formula  symmetry  system  functional  remark  result  experiment
Ca3La2Ir3O14  C2/m  -  DFT-r2SCAN  -  states at the Fermi level 0.074 per eV per atom  -
BaSr₂Au₂  P2₁/m, No. 11  -  DFT-r2SCAN  -  interband ε2 (0.5 eV) 41; interband ε2 (0.75 eV) 33; interband ε2 (1 eV) 28; interband ε2 (1.25 eV) 24; interband ε2 (1.5 eV) 18; interband ε2 (2 eV) 8.0  -
Sc₆NiIn₂  P6̄2m, No. 189  -  DFT-r2SCAN  -  colour CIELAB (L*) 73; colour CIELAB (a*) 2; colour CIELAB (b*) 3; colour CIELAB (C*) 3  -
Ti₂PtGa  P4/mmm, No. 123  -  DFT-r2SCAN  -  states at Fermi level with spin-orbit coupling 0.79 per eV per atom  -
La₃Mo₁₄O₃₀  P1, No. 1  -  r2SCAN+U  -  bulk modulus 126 GPa  -
TiN(111) contact to 4H-SiC(0001) with interstitial F at the interface  -  3.05×10¹⁴ atoms/cm²  DFT-HSE06  an idealized interface; the same calculation in r2SCAN failed its lab check on Si and Ge  shift of the electron barrier (doped less clean) 0.53 eV  -
Ga₅Al₃N₄P₄  R3m, No. 160  -  SevenNet-0 (machine-learned potential)  -  formation energy -0.40 eV/atom  -
AgAsTeO₆  P3̄1c, No. 163  O interstitial (Oᵢ), host decomposition products as atomic reservoirs  r2SCAN with HSE06 band edges  further charges may be stable  formation energy with Fermi level at valence band top (charge 0) 2.67 eV; formation energy with Fermi level at valence band top (charge -1) 4.99 eV; formation energy with Fermi level at valence band top (charge -2) 7.12 eV  -
Na4P2S6  C2/m  holes  HSE06 + spin-orbit coupling  -  highest power factor over relaxation time (300 K) 10 ×10¹⁰ W/(m K² s); highest power factor over relaxation time (600 K) 20 ×10¹⁰ W/(m K² s); highest power factor over relaxation time (900 K) 26 ×10¹⁰ W/(m K² s)  -
Fm-3m SrSe(100) on R-3m Ca2PI(10-14)  -  -  r2SCAN+rVV10  -  work of separation 0.998 J/m²; shortest distance across 2.95 Å; interface dipole -0.537 eV  -
a-In₂O₃–Ga₂O₃ (53 mol% In₂O₃, 47 mol% Ga₂O₃)  -  -  r2SCAN+rVV10  a learned potential made the glass  density 6.203 g/cm³; Young's modulus 115.288 GPa; mean coordination of the cations 5.220; mean bond length 2.053 Å; formation energy -1.888 eV/atom  -
CdTe  Pnma, No. 62  (001) surface, thickness t = 7.7 Å  DFT-r2SCAN  doubtful: the cells may differ in a second way, such as a distortion that only some of them made, so their differences needn't come from the stated change  calculated smallest direct gap 1.877 eV  bulk CdTe (sphalerite, F-43m): band gap = 1.5 eV (at Γ)
Y3Sc2Al3O12  Ia-3d  -  DFT-r2SCAN  -  lattice constant a 12.336 Å  a = 12.271 Å (diffraction)
Ca₂Ir₃PtGa₄  P4̄m2, No. 115  -  DFT-r2SCAN  -  colour CIELAB (L*) 82; colour CIELAB (a*) -1; colour CIELAB (b*) 3; colour CIELAB (C*) 3  -
Zr₂CoPt₃Si₄  P4̄m2, No. 115  -  r2SCAN + spin-orbit coupling  -  orbital moments (spins along c, Zr) 0.000 μB  -
Ce₃PrNd₂N₆  C2/m, No. 12  -  DFT-r2SCAN  -  electrons per atom (filled shells, Ce 5d) 1.6; band centre from the Fermi level (filled shells, Ce 5d) -2.88 eV; electrons per atom (filled shells, Ce 4f) 1.0; band centre from the Fermi level (filled shells, Ce 4f) -1.13 eV; electrons per atom (filled shells, Pr 5d) 1.6; band centre from the Fermi level (filled shells, Pr 5d) -2.59 eV  -